DFT results

DFT (r2SCAN) gives Zr2ReIn (P4/mmm, No. 123) a calculated density of 10.04 g/cm3, an energy above the convex hull of competing phases of 3 meV atom⁻¹ and a DOS(EF) of 0.26 per eV per atom.
DD-r2SCANH predicts that Mg(HSO4)2·H2O (P2/c, No. 13) has a lowest direct band-to-band transition energy minus band gap in DD-r2SCANH of 0.00 eV.
hybrid DFT (HSE06) gives BaCeAs2 (P6_3/mmc, No. 194) a calculated VBM–CBM gap of 1.1 eV.
MACE-MPA-0+D3(BJ) (machine-learned potential) gives ZnCS3 (R-3c, No. 167) a minimum optical phonon frequency ω_min at the Γ point (imaginary modes negative) of -31.05 1/cm.
DFT-LDA predicts that Cd_Al in IrCu6Al (R-3m, No. 166) (substituted fraction x = 1/4) has a substitution energy E_sub of 1.1 eV.
DFT (PBE) predicts that cubic NbC (at 6 gigapascals) has a calculated VBM–CBM gap of 0.0 eV. Experiment gives NbC (Fm-3m) at ambient pressure a band gap of 0 eV (a metal, no gap).
r2SCAN+rVV10 gives Li2NiF6 (P4_2/mnm, No. 136) a calculated density of 3.56 g/cm3, an energy above the convex hull of competing phases of 9 meV atom⁻¹ and a cohesive energy (E_coh) of 3.96 eV/atom.
RPBE+SOC predicts that Li3Ga2 (R-3m, No. 166) ([0001], [11-20] shear strain component = +1.8%) has a DOS near EF (about ±0.2 eV) of 0.182 states/eV per atom.
PET-MAD, harmonic (on a structure that the potential relaxed and DFT didn't) gives KBSe3 (Cc, No. 9) a lowest Γ-point optical phonon frequency from a machine-learned potential (negative if imaginary) of 28 1/cm, a highest zone-centre mode wavenumber from an ML force field neglecting LO/TO splitting of 661 1/cm, a lowest cell-doubling zone-boundary phonon frequency (MLIP, imaginary modes shown as negative) of 3 1/cm, a largest imaginary phonon frequency from a machine-learning potential (given as negative, 0 if none) of 0 1/cm, a highest phonon wavenumber calculated with a machine-learning force field of 661 1/cm and an average vibrational frequency calculated with a machine-learned force field of 216 1/cm.
DFT (PBEsol) predicts that TaVN2 (Imm2, No. 44) has a lattice parameter along the a axis of 2.847 Å, a b-axis length of 5.501 Å, a lattice parameter c of 4.893 Å, a calculated density of 11.26 g/cm3 and a ⟨dNN⟩ of 2.120 Å.
DFT (r2SCAN) predicts that GaInO3 (R3c, No. 161) (-1.5% equibiaxial strain in (0001)) has a calculated smallest valence-to-conduction band gap at the same k-point of 2.220 eV. Experimentally, unstrained GaInO3 (β-Ga2O3 type, C2/m) has a band gap of 3.3 eV (approximate).
r2SCAN+D4 predicts that (C6H4O2)(Cl2) (P-1, No. 2) has a calculated density of 1.50 g/cm3 and an energy above the convex hull of competing phases of 408 meV atom⁻¹.